Simulation summary

At the DFT-r2SCAN level, TlPbIBr2 (space group Cmc21) shows a calculated energy gap of 2.83 eV. According to DFT-HSE06, TbDyNBrCl2 (space group C2/m) (remark: 4f levels left out) has a calculated energy gap of 2.81 eV. According to DFT-PBEsol, NaIn4I5 (space group R-3m) has a calculated energy gap of 1.06 eV. According to HISS, delafossite PtCoO2 (+3% biaxial strain in the (10-10) plane) has a calculated energy gap of 0.00 eV. Experiment gives unstrained PtCoO2 (delafossite 3R, R-3m) a band gap of 0 eV (metallic, no gap). According to GW (G0W0@r²SCAN), ordered In0.125Ga0.875As (space group F-43m) has a calculated energy gap of 1.10 eV. At the DFT-r2SCAN level, LaNb7O12 (space group P21/c) shows a calculated energy gap of 0.61 eV. According to DFT-HSE06, NbCo4Rh (space group F-43m) has a calculated energy gap of 0.00 eV. At the DFT-HSE06 level, C7H11N3O3 (space group P-1) shows a calculated energy gap of 2.75 eV. According to revM06, ordered Hf0.5Zr0.5O2 (space group Cmmm) (at 3 GPa) has a calculated energy gap of 7.45 eV. At the DFT-HSE06 level, C20H17GeN (space group P-1) shows a calculated energy gap of 4.93 eV. According to DFT-HSE06, a manganese dioxide(001) slab (space group Fd-3m) (8.0 Å film) (remark: not the ground state) has a calculated energy gap of 2.69 eV. As measured, bulk MnO2 (β) has a band gap of 0.26 eV (thermal gap from intrinsic conduction, intrinsic conductivity vs temperature). According to DFT-r2SCAN, K3OI (space group P4/mmm) has a calculated energy gap of 1.58 eV.